According to DFT (r2SCAN), hexagonal MnCoAs (P-62m) has a largest atomic moment of 3.67 μB, a magnetisation of 1.27 T, a size of the spin polarisation at Fermi level of 5 % and a lead of parallel spins over the best other order of 9.5 meV per magnetic atom.

At the r²SCAN+U level, CoFeAlO4 (Imma) shows a largest atomic moment of 3.99 μB, a magnetisation of 0.33 T and a lead of parallel spins over the best other order of -61 meV per magnetic atom. Experimentally, CoFeAlO4 (spinel, Fd-3m) has a saturation moment per atom of 0.133 μB (0 K).

At the DFT (PBE) level, antiperovskite Mn3AgN (Pm-3m) shows a largest atomic moment of 2.81 μB, a magnetisation of 0.00 T, a size of the spin polarisation at Fermi level of 0.0 % and a lead of parallel spins over the best other order of -78 meV per magnetic atom. Measurements on it find an ordered moment of 3.1 μB (powder, for Mn, 4.2 K, neutron diffraction).

At the DFT (r2SCAN) level, YCoC (P42/mmc) shows a largest atomic moment of 1.34 μB, a magnetisation of 0.00 T, a size of the spin polarisation at Fermi level of 0.0 % and a lead of parallel spins over the best other order of -70 meV per magnetic atom.

According to r²SCAN+U, rhombohedral Na7Mn2Cl8F3 (R-3m) has a largest atomic moment of 4.06 μB, a magnetisation of 0.00 T and a lead of parallel spins over the best other order of -13.7 meV per magnetic atom.

At the DFT (r2SCAN) level, tetragonal NiMnSbO6 (P42nm) shows a largest atomic moment of 2.60 μB, a magnetisation of 0.51 T, a size of the spin polarisation at Fermi level of 100 % and a lead of parallel spins over the best other order of 4.4 meV per magnetic atom.

According to r²SCAN+U, orthorhombic LiCrGeO4 (Pnma) has a largest atomic moment of 2.45 μB, a magnetisation of 0.00 T and a lead of parallel spins over the best other order of -1 meV per magnetic atom.

At the DFT (r2SCAN) level, tetragonal MnAs (I4/mmm) shows a largest atomic moment of 3.89 μB, a magnetisation of 0.00 T and a lead of parallel spins over the best other order of -307.9 meV per magnetic atom. When MnAs (P63/mmc) is measured, the ordered moment is 3.3 μB (for Mn, at 4 K, by neutron diffraction). When MnAs (hexagonal, P63/mmc) is measured, the saturation magnetisation is 0.842 T.

At the DFT (r2SCAN) level, Yb2U3O2N3 (I4/mmm) shows a largest atomic moment of 1.57 μB, a magnetisation of 0.00 T, a size of the spin polarisation at Fermi level of 0.0 % and a lead of parallel spins over the best other order of -6 meV per magnetic atom.

At the DFT (r2SCAN) level, orthorhombic KCa2CuO2Cl3 (Pmma) shows a largest atomic moment of 0.51 μB, a magnetisation of 0.00 T and a lead of parallel spins over the best other order of -95 meV per magnetic atom.

At the DFT (r2SCAN) level, orthorhombic Zn2NiCo2Se5 (C2221) shows a largest atomic moment of 2.28 μB and a magnetisation of 0.00 T.

According to DFT (r2SCAN), orthorhombic Li3MnPS (I212121) has a largest atomic moment of 4.01 μB, a magnetisation of 0.00 T and a lead of parallel spins over the best other order of -155 meV per magnetic atom.

At the DFT (r2SCAN) level, infinite-layer SrFeO2 (P4/mmm) shows a largest atomic moment of 3.30 μB, a magnetisation of 0.00 T and a lead of parallel spins over the best other order of -141 meV per magnetic atom. In the lab, it shows an ordered moment of 3.6 μB (for Fe, at 10 K, by neutron diffraction, on a powder).

At the DFT (r2SCAN) level, orthorhombic LiCrTiO4 (Imma) shows a largest atomic moment of 2.36 μB, a magnetisation of 0.00 T and a lead of parallel spins over the best other order of -35 meV per magnetic atom.

At the DFT (r2SCAN) level, Co2TiGe (Fm-3m) shows a largest atomic moment of 1.20 μB, a magnetisation of 0.48 T, a size of the spin polarisation at Fermi level of 100 % and a lead of parallel spins over the best other order of 140 meV per magnetic atom. As measured, Co2TiGe (Fm-3m) has a saturation moment per atom of 0.485 μB (L2_1 Heusler, 5 K, SQUID magnetometry).

At the r²SCAN+U level, Cs2LiFeF6 (P-3m1) (remark: the magnetic order is undecided) shows a largest atomic moment of 4.07 μB, a magnetisation of 0.00 T and a lead of parallel spins over the best other order of 0.0 meV per magnetic atom.

At the DFT (PBE) level, MnPtAu (Imm2) shows a largest atomic moment of 3.74 μB, a magnetisation of 0.00 T, a size of the spin polarisation at Fermi level of 0.0 % and a lead of parallel spins over the best other order of -117 meV per magnetic atom.

At the DFT (r2SCAN) level, hexagonal Nb2VCo (P-6m2) shows a largest atomic moment of 1.23 μB, a magnetisation of 0.00 T, a size of the spin polarisation at Fermi level of 0.0 % and a lead of parallel spins over the best other order of -13.3 meV per magnetic atom.

According to r²SCAN+U, Li2MnO3 (P31m) (remark: the magnetic order is undecided) has a largest atomic moment of 2.60 μB, a magnetisation of 0.65 T and a lead of parallel spins over the best other order of 0.4 meV per magnetic atom. In the lab, Li2MnO3 (C2/m) shows an ordered moment of 2.296 μB (single crystal, for Mn, 10 K, single-crystal neutron diffraction).

At the r²SCAN+U level, orthorhombic CaYCrO4 (Cmc21) shows a largest atomic moment of 2.32 μB, a magnetisation of 0.00 T and a lead of parallel spins over the best other order of -71 meV per magnetic atom.

At the DFT (r2SCAN) level, orthorhombic GdIrB4 (Cmmm) shows a largest atomic moment of 6.93 μB, a magnetisation of 0.00 T, a size of the spin polarisation at Fermi level of 0.0 % and a lead of parallel spins over the best other order of -6 meV per magnetic atom.

According to r²SCAN+rVV10, tetragonal RbNi2Se2 (I4/mmm) has a largest atomic moment of 0.97 μB, a magnetisation of 0.27 T, a size of the spin polarisation at Fermi level of 37 % and a lead of parallel spins over the best other order of 6 meV per magnetic atom.

According to DFT (r2SCAN), tetragonal TcMn6Ir6 (P4/mmm) has a largest atomic moment of 3.62 μB, a magnetisation of 0.00 T, a size of the spin polarisation at Fermi level of 0.0 % and a lead of parallel spins over the best other order of -370 meV per magnetic atom.

At the r²SCAN+rVV10 level, tetragonal Na3Fe5O8 (P-4) shows a largest atomic moment of 3.52 μB, a magnetisation of 0.17 T and a lead of parallel spins over the best other order of -292 meV per magnetic atom.

At the DFT (r2SCAN) level, tetragonal Sr2CoFeO6 (P4/mmm) shows a largest atomic moment of 2.89 μB, a magnetisation of 0.67 T, a size of the spin polarisation at Fermi level of 34 % and a lead of parallel spins over the best other order of 27 meV per magnetic atom. As measured, SrFe0.5Co0.5O3 (alloy, Pm-3m) has a saturation moment per atom of 0.604 μB.

According to DFT (r2SCAN), tetragonal U2SnN2 (I4/mmm) (remark: the magnetic order is undecided) has a largest atomic moment of 1.36 μB, a magnetisation of 0.36 T, a size of the spin polarisation at Fermi level of 78 % and a lead of parallel spins over the best other order of 1 meV per magnetic atom.

According to DFT (r2SCAN), tetragonal GeV4O10 (P42/mnm) has a largest atomic moment of 0.83 μB, a magnetisation of 0.00 T and a lead of parallel spins over the best other order of -7.5 meV per magnetic atom.

According to DFT (r2SCAN), orthorhombic CaVO3 (Pnma) has a largest atomic moment of 0.82 μB, a magnetisation of 0.22 T, a size of the spin polarisation at Fermi level of 100 % and a lead of parallel spins over the best other order of 4 meV per magnetic atom.

At the DFT (r2SCAN) level, trigonal K3YIr2O9 (P-3m1) shows a largest atomic moment of 0.87 μB and a magnetisation of 0.00 T.

At the DFT (r2SCAN) level, orthorhombic Fe3AlO6 (Pna21) shows a largest atomic moment of 3.73 μB, a magnetisation of 0.00 T and a lead of parallel spins over the best other order of -310 meV per magnetic atom.

At the r²SCAN+rVV10 level, MnBrCl (P21/c) shows a largest atomic moment of 4.43 μB, a magnetisation of 0.00 T and a lead of parallel spins over the best other order of -4 meV per magnetic atom.

At the DFT (r2SCAN) level, trigonal WNiSi (P3m1) (remark: the magnetic order is undecided) shows a largest atomic moment of 0.43 μB, a magnetisation of 0.12 T, a size of the spin polarisation at Fermi level of 8 % and a lead of parallel spins over the best other order of 1.9 meV per magnetic atom.